DFT results

Formula & Space group & measured & Method & Result \\
\hline
Ru$_3$Pt intermetallic & I4/mmm & - & PBEsol+DMFT & coefficient of the T-linear term in the electronic heat capacity 11.292 mJ/(mol K²) \\
Tm$_5$In$_2$Bi$_2$ intermetallic & Cmce & - & ab initio molecular dynamics (r2SCAN, at a learned potential's melting point) & enthalpy of fusion from ab initio molecular dynamics 287.1 kJ/mol; relative volume change upon fusion 6.7 %; mean atomic volume of the crystal at the computed melting point from first-principles molecular dynamics 29.83 Å3/atom; AIMD liquid density at the calculated melting point 8.65 g cm⁻³; mean atomic D$_{liq}$ at the calculated T$_m$ (ab initio MD) 1.5 10⁻⁵ cm²/s; electronic density of states at the Fermi energy, N(E$_F$), in the molten state at the predicted melting temperature (ab initio MD) 0.76 per eV and atom \\
ScPdNiGa intermetallic & F$\bar{4}$3m & - & GGA-PBEsol & lowest zone-center optical phonon frequency (negative if imaginary) 110.7 cm^-1; α$_V$/3 (300 K) 15.04 ppm/°C; Gruneisen gamma at 300 K 2.395; constant-pressure heat capacity (Cp) at 300 K 99.48 J/(mol K); entropy S at T = 298.15 K 145.68 J/(mol K) \\
Ag$_3$Sn intermetallic & Pm$\bar{3}$m & Ag3Sn (Cu3Ti type (oP8), Pmmn): density 9.93 g/cm³; Ag3Sn (Pmmn): formation enthalpy -18.76 kJ/mol, or -0.04862 eV/atom (298.15 K, solid-state EMF at 327-427 K) & r²SCAN & E_above_hull 43 meV/atom; cohesive energy 2.92 eV/atom; DOS at the Fermi level 0.29 per eV per atom; bare electronic specific heat coefficient γ 2.76 mJ/(mol K²); crystal density 9.73 g cm⁻³; ΔH$_f$ (incl. SOC) 0.046 eV/atom \\
Y$_6$NiBi$_2$ intermetallic & P$\bar{6}$2m & - & r2SCAN+rVV10 & E_above_hull 4 meV/atom; cohesive energy 4.63 eV/atom; DOS at the Fermi level 0.55 per eV per atom; bare electronic specific heat coefficient γ 11.70 mJ/(mol K²); crystal density 6.73 g cm⁻³; ΔH$_f$ (incl. SOC) -0.608 eV/atom \\
Sc3Zr & Pmmn & - & r²SCAN & E_above_hull 29 meV/atom; cohesive energy 4.42 eV/atom; DOS at the Fermi level 1.29 per eV per atom; bare electronic specific heat coefficient γ 12.20 mJ/(mol K²); crystal density 3.87 g cm⁻³ \\
Y$_5$ZrRh$_6$ intermetallic & Immm & - & r²SCAN & E_above_hull 9 meV/atom; cohesive energy 5.78 eV/atom; DOS at the Fermi level 0.53 per eV per atom; bare electronic specific heat coefficient γ 14.9 mJ/(mol K²); crystal density 8.15 g cm⁻³ \\
beta-molybdenum monoboride (MoB) & Cmcm & density 8.4 g/cm³ (β); MoB (phase not stated): Sommerfeld coefficient 2.32 mJ/(mol K²) & r²SCAN & E_above_hull 12 meV/atom; cohesive energy 6.42 eV/atom; DOS at the Fermi level 0.43 per eV per atom; bare electronic specific heat coefficient γ 2.02 mJ/(mol K²); crystal density 8.61 g cm⁻³ \\
Hf5Fe4Al & P4/mmm & - & PBEsol+DMFT & coefficient of the T-linear term in the electronic heat capacity 30.31 mJ/(mol K²) \\
Ga$_3$AlN$_4$ (gallium aluminum nitride) & Pmn2$_1$ & - & r2SCAN, harmonic, at constant volume & isochoric heat capacity at 298 K from r2SCAN harmonic lattice dynamics 134.4 J/(mol K) \\
ZrRuAl2 & F-43m & - & PET-OMAD-S (machine-learned potential) & lowest zone-center optical phonon frequency (negative if imaginary) 140.8 cm^-1; α$_V$/3 (300 K) 11.74 ppm/°C; Gruneisen gamma at 300 K 2.177; constant-pressure heat capacity (Cp) at 300 K 92.92 J/(mol K); entropy S at T = 298.15 K 120.36 J/(mol K) \\
TiNbCo$_4$ intermetallic & F$\bar{4}$3m & - & r²SCAN & E_above_hull 60 meV/atom; cohesive energy 5.12 eV/atom; DOS at the Fermi level 1.04 per eV per atom; bare electronic specific heat coefficient γ 14.64 mJ/(mol K²); crystal density 8.23 g cm⁻³ \\
HfFeGe (hafnium iron germanide) & P4/nmm & - & PBEsol+DMFT & coefficient of the T-linear term in the electronic heat capacity 4.782 mJ/(mol K²) \\
Pu$_3$GeC & P6$_3$/mmc & - & r²SCAN & E_above_hull 0.0 meV/atom; cohesive energy 4.79 eV/atom; DOS at the Fermi level 0.93 per eV per atom; bare electronic specific heat coefficient γ 11.00 mJ/(mol K²); crystal density 12.77 g cm⁻³; ΔH$_f$ (incl. SOC) -0.538 eV/atom \\
WCo$_2$B$_4$ (tungsten cobalt boride) & Immm & - & r2SCAN, harmonic, at constant volume & isochoric heat capacity at 298 K from r2SCAN harmonic lattice dynamics 119.7 J/(mol K) \\
SnMo2O8 & C2 & - & r2SCAN+rVV10, harmonic, at constant volume & isochoric heat capacity at 298 K from r2SCAN harmonic lattice dynamics 201 J/(mol K) \\